PBE gives monoclinic CaB2O4 (C2/c, monoclinic) a density of 2.61 g/cm³, an energy above competing phases of 17 meV/atom and a cohesive energy of 6.55 eV/atom. When CaB2O4 (calciborite, Pccn) is measured, the density is 2.88 g/cm³ (directly measured, natural mineral).
PBE+D3(BJ) gives a sheet of ZrAsBr (two layers, parallel, As over As) a binding energy of the two layers of 0.365 J/m².
r²SCAN predicts that orthorhombic Cs3LiSi5 (Imm2, orthorhombic) (no spin) has a calculated least direct gap of 0.95 eV.
r²SCAN predicts that trigonal Pb6As2S11 (P-3, trigonal) has a calculated band gap of 1.47 eV.
r²SCAN predicts that Ca2Pt2Al (C2/c) has a density of 7.75 g/cm³, a cohesive energy of 4.91 eV/atom and a states at Fermi level of 0.33 per eV per atom.
PBE predicts that SrFe2O6 (P-31m) has a density of 4.33 g/cm³, an energy above competing phases of -113 meV/atom and a cohesive energy of 4.97 eV/atom.
r²SCAN predicts that hexagonal ScCuSi (P6_3mc, hexagonal) has a magnetic moment of 0.00 μB/atom.
r²SCAN gives C14 LuMg2 (P6_3/mmc, hexagonal) a magnetic moment of 0.00 μB/atom.
r²SCAN predicts that CsSrAs (P4/nmm) has an energy above competing phases of -78 meV/atom.
r2SCAN+rVV10 gives orthorhombic MoO2Cl2 (Fmm2, orthorhombic) a magnetic moment of 0.00 μB/atom.
PBEsol gives ZrNiAl-type ScRuSi a density of 6.40 g/cm³ and a states at Fermi level of 0.29 per eV per atom.
PBE predicts that tetragonal PbZnS2 (P-4m2, tetragonal) has an electron effective mass of 0.35 m_e.
r²SCAN gives tetragonal PbCu2Pd4O8 (I4/mmm, tetragonal) a density of 6.93 g/cm³ and a cohesive energy of 4.07 eV/atom.
LAK gives B2 MgAg a density of states within about 0.2 eV of the Fermi level of 0.278 states/eV per atom, a mean Fermi velocity of 13.21 10⁵ m/s, a shear modulus (Hill average) of 27.87 GPa, a Young's modulus (Hill average) of 72.32 GPa, an elastic constant C11 of 74.97 GPa and an elastic constant C12 of 51.79 GPa. Measurements on it find a C11 of 84 GPa (B2, single crystal, 298 K) and a C12 of 56.35 GPa (single crystal, 300 K, ultrasonic pulse-echo).
r²SCAN gives tetragonal ThNi2Si2 (I4/mmm, tetragonal) a share of sunlight that a flat surface absorbs of 48 %, a plasmonic quality −ε1/ε2 at 633 nm of 0.00, a reflectance at 633 nm of 47 %, a contrast of the reflectance between polarisations at 633 nm of 4 points and a ratio of the second-greatest to the greatest of the three principal plasma energies of 0.75.
LDA predicts that InAl2PAs2 (I-4m2) has a lowest optical phonon at the zone centre (negative if imaginary) of 64.66 cm⁻¹.
r²SCAN gives monoclinic CaFe2ZrO6 (C2/c, monoclinic) a magnetic moment of 0.00 μB/atom.
HSE06 gives cubic ZnBe3Te4 (P-43m, cubic) a calculated least direct gap of 2.65 eV, a density of 5.23 g/cm³ and an energy above competing phases of 23 meV/atom.
a learned potential, Reuss's bound at 300 K, on a structure that the potential relaxed and DFT didn't gives orthorhombic Ca2MgNi3N3 (Amm2, orthorhombic) a Reuss bulk modulus at 300 K by a learned potential of 101.8 GPa.
r2SCAN+rVV10 gives trigonal Hf2BCl2 (P-3m1, trigonal) a volume of 18.6 Å³/atom.
r2SCAN+U gives monoclinic K3Ti2F9 (C2, monoclinic) (metal: K) a reduction limit against K of 1.13 V, a capacity for K of the first step of reduction of 49 mAh/g, an oxidation limit against K of 2.24 V and a capacity for K of the first step of oxidation of 49 mAh/g.
r²SCAN predicts that tetragonal PtTl2 (I4/mcm, tetragonal) has a logarithmic mean energy of the phonons that couple in r2SCAN of 5.5 meV, a London penetration depth without defects in r2SCAN of 53 nm, a coherence length without defects in r2SCAN of 255 nm, a spread of the superconducting gap over the Fermi surface in r2SCAN of 32 % and a product of λ and the phonons' mean square energy in r2SCAN of 34 meV².
PBEsol predicts that the point defect Si_C in trigonal HfNb2CN2 (P-3m1, trigonal) (1 in 4) has a substitution energy of 3.02 eV.
HSE06 gives Na2CO3 (P-62m) a magnetic moment of 0.00 μB/atom.